When RbFeCr2O8 (Pnma) is calculated with r2SCAN+U, the mean atomic volume is 14.6 Å3/atom.
We ran optB86b-vdW on Pb2S3 (C2/m) and found that its mean atomic volume is 27.3 Å3/atom.
We ran AM05 on Zn2TaN3 (Cmc21) and found that its mean atomic volume is 12.5 Å3/atom.
We ran r2SCAN+rVV10 on Bi5Se5S2 (C2/m) and found that its mean atomic volume is 28.0 Å3/atom.
When Ca2LaNi3Pt6 (R-3m) is calculated with r2SCAN meta-GGA, the mean atomic volume is 17.3 Å3/atom.
We ran r2SCAN+rVV10 on Pb3MgBr8 (R-3m) and found that its mean atomic volume is 33.5 Å3/atom.
We ran r2SCAN meta-GGA on Y2NbRh5Ga2 (P4/mbm) and found that its mean atomic volume is 16.9 Å3/atom.
In the lab, unstrained SiS2 (Ibam) shows a volume of 24.65 Å³/atom (diffraction). When orthorhombic silicon disulfide (-3% uniaxial strain along [100]) is calculated with HSE06+D3, the mean atomic volume is 25.8 Å3/atom.
When ScAl3Si2O10 (Pnn2) is calculated with r2SCAN+rVV10, the mean atomic volume is 11.3 Å3/atom.
We ran DFT (PBEsol) on CsTlNaYCl6 (F-43m) and found that its mean atomic volume is 29.4 Å3/atom.
When BeMg3S2Se2 (R3m) is calculated with DFT (PBEsol), the mean atomic volume is 22.0 Å3/atom.
In the lab, NiPS (P213) shows a volume of 14.16 Å³/atom (diffraction). When NiPS (P213) is calculated with r2SCAN meta-GGA, the mean atomic volume is 14.2 Å3/atom.
We ran rev-vdW-DF2 on WTa2S2Se4 (Cm) and found that its mean atomic volume is 20.6 Å3/atom.
We ran r2SCAN+rVV10 on Sr8InBi5 (I-4) and found that its mean atomic volume is 37.2 Å3/atom.
When ScAu4Al (F-43m) is calculated with WC, the mean atomic volume is 18.8 Å3/atom.
Experiment gives C6H18SSi2 (C2/c) at ambient pressure a volume of 10.43 Å³/atom (100 K, diffraction). We ran PET-MAD-S 1.6+D3(BJ) (machine-learned potential) on C6H18SSi2 (C2/c) (at 8 GPa) and found that its mean atomic volume is 7.0 Å3/atom.
Measurements on unstrained BeO (P63mc) find a volume of 6.90 Å³/atom (diffraction). We ran SG4 on wurtzite BeO (P63mc) (+2% uniaxial strain along [1-100]) and found that its mean atomic volume is 6.9 Å3/atom.
We ran r2SCAN meta-GGA on BaSrCa2Rh (P4/mmm) and found that its mean atomic volume is 39.2 Å3/atom.
When CuAl2Si (P63/mmc) is calculated with DFT (PBEsol), the mean atomic volume is 15.2 Å3/atom.
When CsPb2Po(CO3)F (R3m) is calculated with HSEsol, the mean atomic volume is 24.0 Å3/atom.
When Cu2HgSnTe4 (I-42m) (+1.5% biaxial strain in the (001) plane) is calculated with PET-MAD-S 1.6 (machine-learned potential), the mean atomic volume is 30.7 Å3/atom.
We ran r2SCAN meta-GGA on ordered CdSe0.6Te0.4 (R3m) (-1.5% uniaxial strain along [0001]) and found that its mean atomic volume is 31.1 Å3/atom.
When TiMn3Rh4 (P4/mmm) is calculated with r2SCAN meta-GGA, the mean atomic volume is 14.2 Å3/atom.
When ordered GaAs0.5P0.5 (P-4m2) (3 + 3 superlattice) is calculated with PET-OMat-S (machine-learned potential), the mean atomic volume is 22.3 Å3/atom.